We ran r2SCAN meta-GGA on La$_{2}$Rh$_{3}$Si in R$\bar{3}$m and found that its energy above hull is 62 meV/atom, its cohesive energy is 5.73 eV/atom, its states at Fermi level is 0.46 per eV per atom, its unenhanced Sommerfeld coefficient is 6.48 mJ/(mol K²) and its density is 9.18 g/cm³.

When BaLaCo4P4 in P4/mmm is calculated with r2SCAN meta-GGA, the energy above hull is 6 meV/atom, the cohesive energy is 4.77 eV/atom, the states at Fermi level is 0.46 per eV per atom, the unenhanced Sommerfeld coefficient is 10.9 mJ/(mol K²) and the density is 6.23 g/cm³.

When ScPd$_{15}$Cu$_{4}$ in P4/mmm is calculated with r2SCAN meta-GGA, the energy above hull is 18 meV/atom, the cohesive energy is 4.28 eV/atom, the states at Fermi level is 0.95 per eV per atom, the unenhanced Sommerfeld coefficient is 44.8 mJ/(mol K²) and the density is 10.89 g/cm³.

When MnTa$_{2}$Te$_{6}$ in C2/m is calculated with r²SCAN+rVV10, the energy above hull is 21 meV/atom, the cohesive energy is 4.31 eV/atom, the states at Fermi level is 0.41 per eV per atom, the unenhanced Sommerfeld coefficient is 8.64 mJ/(mol K²), the density is 8.17 g/cm³ and the formation energy with spin-orbit coupling is -0.405 eV/atom.

When MgCr$_{4}$O$_{8}$ in R$\bar{3}$m is calculated with r²SCAN+U, the energy above hull is 98 meV/atom, the states at Fermi level is 0.14 per eV per atom, the unenhanced Sommerfeld coefficient is 4.2 mJ/(mol K²) and the density is 4.17 g/cm³.

When Ca$_{2}$MgPd$_{3}$Sb$_{4}$ in P$\bar{4}$m2 is calculated with r2SCAN meta-GGA, the energy above hull is 69 meV/atom, the cohesive energy is 3.59 eV/atom, the states at Fermi level is 0.39 per eV per atom, the unenhanced Sommerfeld coefficient is 9.1 mJ/(mol K²), the density is 6.52 g/cm³ and the formation energy with spin-orbit coupling is -0.745 eV/atom.

We ran r2SCAN meta-GGA on Rh6Pt in C2/m and found that its energy above hull is 0.0 meV/atom, its cohesive energy is 5.49 eV/atom, its states at Fermi level is 1.31 per eV per atom, its unenhanced Sommerfeld coefficient is 21.56 mJ/(mol K²), its density is 13.83 g/cm³ and its formation energy with spin-orbit coupling is -0.018 eV/atom.

We ran r2SCAN meta-GGA on Sc4PdGa in Cm and found that its energy above hull is 77 meV/atom, its cohesive energy is 4.37 eV/atom, its states at Fermi level is 0.70 per eV per atom, its unenhanced Sommerfeld coefficient is 9.96 mJ/(mol K²) and its density is 4.65 g/cm³.

When Ba$_{3}$FeO$_{5}$ in Fmmm is calculated with r²SCAN+U, the energy above hull is 26 meV/atom, the states at Fermi level is 0.28 per eV per atom, the unenhanced Sommerfeld coefficient is 5.85 mJ/(mol K²) and the density is 5.84 g/cm³.

When Hf$_{6}$CoTe$_{2}$ in P$\bar{6}$2m is calculated with r2SCAN meta-GGA, the energy above hull is 6 meV/atom, the cohesive energy is 5.74 eV/atom, the states at Fermi level is 0.48 per eV per atom, the unenhanced Sommerfeld coefficient is 10.26 mJ/(mol K²), the density is 12.59 g/cm³ and the formation energy with spin-orbit coupling is -0.471 eV/atom.

We ran r2SCAN meta-GGA on Pd$_{6}$AuSn in P4/mmm and found that its energy above hull is 18 meV/atom, its cohesive energy is 4.19 eV/atom, its states at Fermi level is 0.69 per eV per atom, its unenhanced Sommerfeld coefficient is 12.96 mJ/(mol K²), its density is 12.56 g/cm³ and its formation energy with spin-orbit coupling is -0.280 eV/atom.

We ran r2SCAN meta-GGA on TiRh$_{3}$Ge$_{2}$ in P6$_{3}$/mmc and found that its energy above hull is 52 meV/atom, its cohesive energy is 5.48 eV/atom, its states at Fermi level is 0.38 per eV per atom, its unenhanced Sommerfeld coefficient is 5.40 mJ/(mol K²) and its density is 9.60 g/cm³.

We ran r2SCAN meta-GGA on HfTi$_{2}$Zn$_{3}$ in P$\bar{3}$m1 and found that its energy above hull is 37 meV/atom, its cohesive energy is 3.58 eV/atom, its states at Fermi level is 0.24 per eV per atom, its unenhanced Sommerfeld coefficient is 3.36 mJ/(mol K²), its density is 8.10 g/cm³ and its formation energy with spin-orbit coupling is -0.220 eV/atom.

When Sc$_{5}$Ge$_{3}$ in P6$_{3}$/mcm is calculated with r2SCAN meta-GGA, the energy above hull is 0.0 meV/atom, the cohesive energy is 4.89 eV/atom, the states at Fermi level is 0.55 per eV per atom, the unenhanced Sommerfeld coefficient is 10.32 mJ/(mol K²) and the density is 4.57 g/cm³.

When InMo$_{4}$O$_{6}$ in P4/mbm is calculated with r2SCAN meta-GGA, the energy above hull is 0.0 meV/atom, the cohesive energy is 5.55 eV/atom, the states at Fermi level is 0.36 per eV per atom, the unenhanced Sommerfeld coefficient is 9.2 mJ/(mol K²) and the density is 7.35 g/cm³.

When YAuGe in P$\bar{6}$2m is calculated with r2SCAN meta-GGA, the energy above hull is 35 meV/atom, the cohesive energy is 4.69 eV/atom, the states at Fermi level is 0.12 per eV per atom, the unenhanced Sommerfeld coefficient is 0.87 mJ/(mol K²), the density is 9.72 g/cm³ and the formation energy with spin-orbit coupling is -0.897 eV/atom. Measurements on YAuGe (P63mc) find a Sommerfeld coefficient of 0.66 mJ/(mol K²) (down to 0.5 K, from the heat capacity, on a single crystal).

We ran r2SCAN meta-GGA on Fe$_{2}$CuAl$_{2}$ in R$\bar{3}$m and found that its energy above hull is 43 meV/atom, its cohesive energy is 4.28 eV/atom, its states at Fermi level is 0.37 per eV per atom, its unenhanced Sommerfeld coefficient is 4.30 mJ/(mol K²) and its density is 6.08 g/cm³.

We ran r2SCAN meta-GGA on Ba$_{2}$AuSn in P4/mmm and found that its energy above hull is 82 meV/atom, its cohesive energy is 3.43 eV/atom, its states at Fermi level is 0.58 per eV per atom, its unenhanced Sommerfeld coefficient is 5.48 mJ/(mol K²), its density is 7.06 g/cm³ and its formation energy with spin-orbit coupling is -0.725 eV/atom.

When Zr$_{3}$Ni$_{12}$Ga in P4/mmm is calculated with r2SCAN meta-GGA, the energy above hull is 19 meV/atom, the cohesive energy is 5.12 eV/atom, the states at Fermi level is 0.34 per eV per atom, the unenhanced Sommerfeld coefficient is 12.8 mJ/(mol K²) and the density is 8.80 g/cm³.

When Ca$_{2}$Pd$_{2}$Sn in Immm is calculated with r2SCAN meta-GGA, the energy above hull is 6 meV/atom, the cohesive energy is 3.94 eV/atom, the states at Fermi level is 0.46 per eV per atom, the unenhanced Sommerfeld coefficient is 5.35 mJ/(mol K²), the density is 5.98 g/cm³ and the formation energy with spin-orbit coupling is -0.807 eV/atom.

We ran r²SCAN+rVV10 on Pd5InSe2 in I4/mmm and found that its energy above hull is 22 meV/atom, its cohesive energy is 4.21 eV/atom, its states at Fermi level is 0.45 per eV per atom, its unenhanced Sommerfeld coefficient is 8.48 mJ/(mol K²) and its density is 9.23 g/cm³.

We ran r2SCAN meta-GGA on manganese (Mn) in I4/mmm and found that its energy above hull is 0.0 meV/atom, its cohesive energy is 3.23 eV/atom, its states at Fermi level is 0.70 per eV per atom, its unenhanced Sommerfeld coefficient is 1.66 mJ/(mol K²) and its density is 6.11 g/cm³. When Mn (I-43m) is measured, the cohesive energy is 285 kJ/mol (sublimation enthalpy) and the Sommerfeld coefficient is 14 mJ/(mol K²) (low-temperature calorimetry). When Mn (α, I-43m) is measured, the density is 7.43 g/cm³ (298 K).

When MgGa$_{8}$Al$_{2}$ in P$\bar{1}$ is calculated with r2SCAN meta-GGA, the energy above hull is 108 meV/atom, the cohesive energy is 2.81 eV/atom, the states at Fermi level is 0.35 per eV per atom, the unenhanced Sommerfeld coefficient is 9.2 mJ/(mol K²) and the density is 5.47 g/cm³.

When ZnZr$_{4}$N$_{3}$ in P6$_{3}$/mmc is calculated with r2SCAN meta-GGA, the energy above hull is 62 meV/atom, the cohesive energy is 6.33 eV/atom, the states at Fermi level is 0.41 per eV per atom, the unenhanced Sommerfeld coefficient is 7.68 mJ/(mol K²) and the density is 6.94 g/cm³.